Simulation summary

Ag2CdSnSTe3 (space group Cm), -2% uniaxial strain along [010]
functional: r2SCANh
calculated min. direct gap: 0.686 eV

ZrSn2C3 (space group Imm2, no. 44)
functional: HSE06
calculated min. direct gap: 1.991 eV

Pd2PtCd2O8 (space group C2/m, no. 12)
functional: HSE06
calculated min. direct gap: 2.714 eV
median of the optical transition energies: 5.913 eV

ordered InP0.8Sb0.2 (space group Imm2, no. 44), -2.4% biaxial strain in the (100) plane
functional: r2SCAN+D3(BJ)-ATM+SOC
calculated min. direct gap: 0.650 eV

TlAlPAs (space group Cc, no. 9)
functional: r2SCAN50
calculated min. direct gap: 3.227 eV

InCuS2 (space group P3m1)
functional: HSE06
calculated min. direct gap: 1.750 eV
experiment: InCuS2 (chalcopyrite, I-42d): band gap = 1.53 eV (single crystal, 300 K, spectroscopic ellipsometry)

Ba2SrHf3O9 (space group Cmmm, no. 65)
functional: PBEsol
calculated min. direct gap: 3.788 eV

AgMgRhH6 (space group F-43m), on the lattice of NaMgRhH6
functional: HSE06
calculated min. direct gap: 4.486 eV